Calculated properties

formula  space group  system  functional  remark  result  measured
2H-indium arsenide  -  under uniaxial strain of +2% in the [112̄0] direction  HSE  -  theoretical band gap 0.3 eV  InAs (wurtzite, P63mc): band gap 0.48 eV (nanostructure, 10 K, polarized photocurrent spectroscopy)
LiSc4Ru2  R-3m  -  r²SCAN  -  density of states within about 0.2 eV of the Fermi level 0.694 states/eV per atom; shear modulus (Hill average) 21.26 GPa; Young's modulus (Hill average) 59.17 GPa; elastic constant C11 114.8 GPa; elastic constant C12 73.13 GPa; elastic constant C13 81.54 GPa  -
MgRbK₃P₂  R3m  using the K₃RbCdP₂ cell parameters  HSE  -  theoretical band gap 1.2 eV  -
cubic AlP(111)A/cubic GaAs(111)B stack, coincidence cell 3  -  -  r2SCAN+rVV10 with HSE06 band edges  not checked against measurements  valence offset (film less substrate) -1.34 eV  -
Sn₄As₂P  I4̄2m  -  r2SCAN+rVV10  -  states at the Fermi level 0.53 per eV per atom  -
SiGe5Sb8  Cc  -  r²SCAN  -  mean distance from the Sb site to its 3 nearest neighbours 2.700 Å  -
C54 titanium digermanide  -  -  r²SCAN  -  resistivity at 300 K (a) 13 μΩ cm; resistivity at 300 K (b) 16 μΩ cm; resistivity at 300 K (c) 14 μΩ cm  resistivity 20 μΩ cm
MgHgZn2Te4  P3m1  neutral Zn-on-Hg antisite, 32-atom cell  DD-PBE0+SOC  -  theoretical widest gap near the Fermi level 1.107 eV; theoretical gap between filled and empty levels 1.107 eV  -
Hg₂CdMgTe₄  R3m  -  PET-MAD-S 1.6+D3(BJ) (machine-learned potential)  -  bulk modulus 40 GPa  -
Be₅Te₃Se₂(1110) surface  I4̄m2  Be₅Te₃Se₂-terminated, with Be₅Te₃Se₂ beneath, from the bulk band edges  r²SCAN  -  surface electron affinity 3.2 eV  -
SnSr₃H₂  Cmcm  -  r2SCAN+rVV10  -  electron density of states mass 0.33 m_e; effective density of conduction states at 300 K 4.7e+18 per cm³; distance to the next conduction band 0.65 eV; hole mass 0.76 m_e; hole density of states mass 1.3 m_e; effective density of valence states at 300 K 3.5e+19 per cm³  -
InMgSc₂  Cmcm  -  r²SCAN  -  magnetic moment 0.0 μB per atom  -
TiZrBa₂N₄  P4mm  -  r²SCAN  -  elastic constant (C11) 175 GPa; elastic constant (C12) 122 GPa; elastic constant (C13) 71.9 GPa; elastic constant (C33) 127 GPa; elastic constant (C44) 36.6 GPa; elastic constant (C66) 114 GPa  -
Y₃Ba₂Te₄F₂  P3̄m1  -  r2SCAN+rVV10  -  shear modulus 25 GPa; Young's modulus 65 GPa  -
ZnEuSrTe₃  Cmcm  -  r2SCAN+rVV10  -  nearest neighbours (Zn–Te) 2.64 Å; nearest neighbours (Eu–Te) 3.22 Å; nearest neighbours (Sr–Te) 3.36 Å  -
a-La₄₀O₆₀  -  copper in an interstitial position (Cuᵢ)  HSE  this method failed its lab check; a learned potential made the glass  standard deviation over sites of the transition level above valence band (+2/+1) 0.53 eV; standard deviation over sites of the transition level above valence band (+1/0) 0.20 eV; standard deviation over sites of the transition level above valence band (0/-1) 0.46 eV; standard deviation over sites of the transition level above valence band (+1/-1) 0.19 eV  -
K4LiCe3Se8  R-3m  -  r2SCAN+rVV10  -  plasma frequency 0.10 eV; rms Fermi velocity 0.09 ×10⁵ m/s; resistivity times mean free path 495 ×10⁻¹⁶ Ω m²; lowest plasma frequency 0.01 eV; highest plasma frequency 0.13 eV; resistivity times mean free path along best axis 333 ×10⁻¹⁶ Ω m²  -
In₃Tm₂  P4/m  compare: mixture  BEEF-vdW  -  formation energy in BEEF-vdW -0.367 eV per atom; spread of the formation energy over BEEF-vdW's ensemble 0.084 eV per atom; spread of the energy above the mixture of its competing phases 14 meV per atom; share of the ensemble in which it lies below the mixture of its competing phases 30 %  -
1L-PbBi₂Te₄/1L-SnSe₂  -  -  r2SCAN+rVV10 with HSE06 band edges  this method failed a lab check: barrier for holes  hole barrier from the lower sheet into the upper -0.806 eV  -
InLaOSe₂  P4/nmm  negative charge carriers (e⁻)  HSE06 + spin-orbit coupling  -  Seebeck coefficient at 900 K (doping 1e+18 per cm³) -675 μV/K; Seebeck coefficient at 900 K (doping 1e+19 per cm³) -478 μV/K; Seebeck coefficient at 900 K (doping 1e+20 per cm³) -288 μV/K; Seebeck coefficient at 900 K (doping 1e+21 per cm³) -145 μV/K  -
AlPS₄ (aluminum thiophosphate)  I4̄  -  HSE06+D3  -  theoretical band gap 3.3 eV  -
SrSiN₂  Cmce  -  AFQMC on cohesion (against r2SCAN)  -  correction by AFQMC to the cohesive energy 0.00 eV per atom  -
Rh₇Sb  Fm3̄m  -  r²SCAN  -  unscreened plasma energy of free electrons 5.84 eV; plasmonic quality −ε1/ε2 at 633 nm 0.74; sunlight absorbed by an opaque piece 24 %; daylight through a 10 nm film 14 %; mean interband ε2 from 800 to 2500 nm 75  -
Rh₄HfCaSi₄  P4/mmm  -  r²SCAN  -  interband ε2 (0.5 eV) 68; interband ε2 (0.75 eV) 62; interband ε2 (1 eV) 32; interband ε2 (1.25 eV) 28; interband ε2 (1.5 eV) 22; interband ε2 (2 eV) 17  -